DFT results

Compound, Space group, Case, Method, Remark, Result, experimental value
Ge2Si3C2, R3m, 6 GPa, GFN1-xTB (tight binding), -, DOS within ~0.4 eV of EF 0.152 states/eV per atom, -
NbW, P4/nmm, -, vdW-DF3-opt2, -, DOS within ~0.4 eV of EF 0.658 states/eV per atom, -
HfZrMoIr, F-43m, -, r2SCAN-L, -, DOS within ~0.4 eV of EF 0.808 states/eV per atom, -
LaAg3O4, Pm-3n, -, DFT-r2SCAN, -, DOS within ~0.4 eV of EF 0.337 states/eV per atom, -
Ba2ScZrO6, Fm-3m, -, DFT-HSE06, -, DOS within ~0.4 eV of EF 0.530 states/eV per atom, -
SrCd2YTe4, Imma, "Imma site ordering, fraction of unlike pairs = 46%", r2SCAN-L, "doubtful: the average over energy may be far from the value at the Fermi level itself, and can even change the other way", DOS within ~0.4 eV of EF 0.387 states/eV per atom, -
Hf3NbS8, P-3m1, "neutral S interstitial, 36-atom cell", r2SCAN+rVV10, -, DOS within ~0.4 eV of EF 0.198 states/eV per atom, -
BiInAs2, R3m, -, WC, -, DOS within ~0.4 eV of EF 0.476 states/eV per atom, -
MoCoGe, Pnma, 2 GPa, DFT-r2SCAN, "doubtful: the average over energy may be far from the value at the Fermi level itself, and can even change the other way", DOS within ~0.4 eV of EF 0.831 states/eV per atom, -
WPt6Cu, P4/mmm, -, DFT-HSE06, -, DOS within ~0.4 eV of EF 0.449 states/eV per atom, -
MoVS3Se, Pmm2, "neutral Se_S (site 3 of 3), 24-site supercell", r2SCAN+D3(BJ), -, DOS within ~0.4 eV of EF 0.501 states/eV per atom, -
Mn3Co4Ga, I41/amd, -, DFT-PBEsol, -, DOS within ~0.4 eV of EF 0.681 states/eV per atom; spin polarisation near the Fermi level 70.17 %; maximum spin magnetic moment on a single atom 2.639 Bohr magnetons; energy relative to the P4/mmm ordering -3.548 meV atom⁻¹, -
delta-HfN, -, -, DFT (LDA), -, DOS within ~0.4 eV of EF 0.298 states/eV per atom; G_Hill 176.5 GPa; aggregate Young's modulus Y (VRH) 443.4 GPa; elastic modulus C11 674.8 GPa; elastic modulus C12 117.3 GPa; elastic modulus C44 128.8 GPa, "shear modulus = 202 GPa (cubic), Young's modulus = 464 GPa (NaCl type), C11 = 679 GPa (295 K, neutron scattering), C12 = 119 GPa (rock salt), C44 = 150 GPa (295 K, neutron scattering)"
ordered Hf0.5Zr0.5V2, F-43m, "neutral v_V, 24-site supercell", DFT-r2SCAN, -, DOS within ~0.4 eV of EF 1.712 states/eV per atom, -
Si6C5Sn, P3m1, at 1.5 GPa, rev-vdW-DF2, -, DOS within ~0.4 eV of EF 0.246 states/eV per atom, -
Pd6Sn2P, P31m, "Al_Sn, substituted fraction x = 1/12", DFT-HSE06, -, DOS within ~0.4 eV of EF 0.186 states/eV per atom, -
hexagonal HfB2, -, -, MS2, -, DOS within ~0.4 eV of EF 0.095 states/eV per atom, -
Sc3ZrCo8, R3m, "Cd_Sc (next to 12 Co, 1 Sc and 3 Zr), substituted fraction x = 1/9", DFT-PBEsol, -, DOS within ~0.4 eV of EF 1.220 states/eV per atom; spin polarisation near the Fermi level -37.31 %; total spin moment per cell 18.06 Bohr magnetons; maximum spin magnetic moment on a single atom 0.959 Bohr magnetons, -
Ti2InN MAX phase, -, "Nb_In, substituted fraction x = 1/8", rev-vdW-DF2, -, DOS within ~0.4 eV of EF 0.591 states/eV per atom, -
HfTa2Nb5N8, P1, "neutral V_N (site 7 of 8), 32-site supercell", DFT-HSE06, -, DOS within ~0.4 eV of EF 0.290 states/eV per atom, -
ZrMoAl6, P4/mmm, -, DFT-r2SCAN, -, DOS within ~0.4 eV of EF 0.327 states/eV per atom, -
AuAg2In, I-4m2, "Sn_In, substituted fraction x = 1/8", DFT-HSE06, -, DOS within ~0.4 eV of EF 0.252 states/eV per atom, -
Zr3Ta5C8, C2/m, "neutral Zr vacancy (site 2 of 2), 48-atom cell", DFT-PBEsol, -, DOS within ~0.4 eV of EF 0.266 states/eV per atom, -
Zr5TaAsN5, P1, intermediate pair configuration, r2SCAN-L, -, DOS within ~0.4 eV of EF 0.340 states/eV per atom, -
TaPdCu4, F-43m, "W_Ta, substituted fraction x = 1/4", DFT-PBEsol, "doubtful: the average over energy may be far from the value at the Fermi level itself, and can even change the other way", DOS within ~0.4 eV of EF 0.489 states/eV per atom, -
La4AgAl, P4/mmm, -, DFT-HSE06, -, DOS within ~0.4 eV of EF 1.008 states/eV per atom, -
TaMoN, P4/nmm, -, HISS, -, DOS within ~0.4 eV of EF 0.207 states/eV per atom, -
La2Mn3RhP4, P-4m2, "neutral Rh_Mn (site 3 of 3), 30-site supercell", HISS, -, DOS within ~0.4 eV of EF 0.321 states/eV per atom; spin polarisation near the Fermi level -8.23 %; total spin moment per cell 31.77 Bohr magnetons; maximum spin magnetic moment on a single atom 3.977 Bohr magnetons, -
IrCuAl6, P4/mmm, -, DFT-HSE06, -, DOS within ~0.4 eV of EF 0.338 states/eV per atom, -
CaMg2Cu2, I4/mmm, -, optB86b-vdW, -, DOS within ~0.4 eV of EF 0.473 states/eV per atom, -
orthorhombic WB, -, "Mo_W, substituted fraction x = 1/14", DFT-HSE06, -, DOS within ~0.4 eV of EF 0.306 states/eV per atom, -
Zr2Ti4MoN7, P-1, -, HSEsol, -, DOS within ~0.4 eV of EF 0.350 states/eV per atom, -